First-principles data

crystal & space group & system & functional & remark & result & lab value \\
\hline
Ga4Pt7Co2Li3 & P4/nmm & - & PBEsol & the magnetic order is undecided & maximum on-site magnetic moment 1.67 μ_B; saturation magnetisation μ_0M_s 0.00 T; magnitude of the spin polarisation of the Fermi-level density of states 0.00 %; energy gain of the FM state over the most stable alternative spin configuration -3 meV per magnetic atom & - \\
Ga2CuAgO4 & P-6m2 & - & RS-DDH & - & computed min. direct gap 3.252 eV & - \\
HfH2(112)/Ca3SnO(100) interface & - & - & r²SCAN+rVV10 with HSE06 band edges & this method failed a lab check: a barrier's change between two metals on one substrate & barrier height Φ_Bn 0.62 eV; barrier height Φ_Bp -0.38 eV & - \\
Zr5Hf4Mg & P4/mmm & - & r2SCAN & - & density of states at the Fermi energy 1.16 per eV per atom & - \\
TlOs2O2Br4 & Cmmm & spin-orbit: if heavy & the Boltzmann equation for a metal (on r²SCAN's electron-phonon coupling, with PBEsol's spin-orbit correction) & - & phonon-limited electrical resistivity at 300 K (r2SCAN, including any spin-orbit correction) 18.70 μΩ-cm; phonon-limited electrical resistivity at 300 K in the lowest-resistivity direction 7.06 μΩ-cm; resistivity anisotropy ρ_max/ρ_min 20.48; electron mean free path λ at 300 K (r2SCAN, with any SOC correction) 9.1 nm; electron transport relaxation time τ_tr at 300 K (Drude model, r2SCAN, incl. any SOC correction) 22.6 fs & - \\
monoclinic fergusonite lutetium niobate & - & +4.5% biaxial strain in the (001) plane & r2SCAN & - & median optical transition energy 8.739 eV & - \\
Y6SiS4 & Cmcm & - & r2SCAN & - & volume 22.7 A^3/atom & - \\
HgFeBrF4 & C2/m & - & r²SCAN+U+rVV10 & - & formation energy -1.84 eV per atom & - \\
C7H3N2NaO6 & P3121 & - & r²SCAN+rVV10 and r²SCAN & - & max. e31,f (clamped film) 0.06 C/m²; highest piezoelectric harvester figure of merit 0.09 GPa & - \\
CoCu2AgF8 & C2 & - & r²SCAN+U+rVV10 & - & magnetic moment on the silver atom 0.55 μ_B; magnetic moment on the cobalt atom -2.61 μ_B & - \\
ZnBa2O3 & Pnma & - & r²SCAN+D3(BJ)-ATM & - & volume 17.0 A^3/atom & ZnBa2O3 (C2/c): volume 17.36 Å³/atom (diffraction) \\
Al2MgTe4 & I-4 & at 600 K & r²SCAN+rVV10 & - & cutoff frequency for 50% of the phonon heat transport 34 cm-1; cutoff frequency for 90% of the phonon heat transport 79 cm-1 & - \\
ZnV2O6 & Pbcn & - & r2SCAN & - & mean Bader charge on zinc atoms 1.47 e; mean Bader charge on vanadium atoms 2.34 e; mean Bader charge on oxygen atoms -1.02 e & - \\
Pd4Y3Si4 & Immm & - & r2SCAN & - & ε_1 at 633 nm 7.4; imaginary dielectric function ε_2(633 nm) 17 & - \\
1T-SnSeS & - & N_S & r²SCAN+rVV10 with HSE06 band edges & - & FWHM at 300 K of the luminescence from hole capture by a centre of charge -1 0.38 eV & - \\
Ga2CuCaBa2F14 & C2/c & - & HSE06 & - & ε_∞ 2.27; optical index n 1.51; n_max − n_min 0.009; below-gap reflectance 0.041; α_e 19.1 Å³ per formula unit & - \\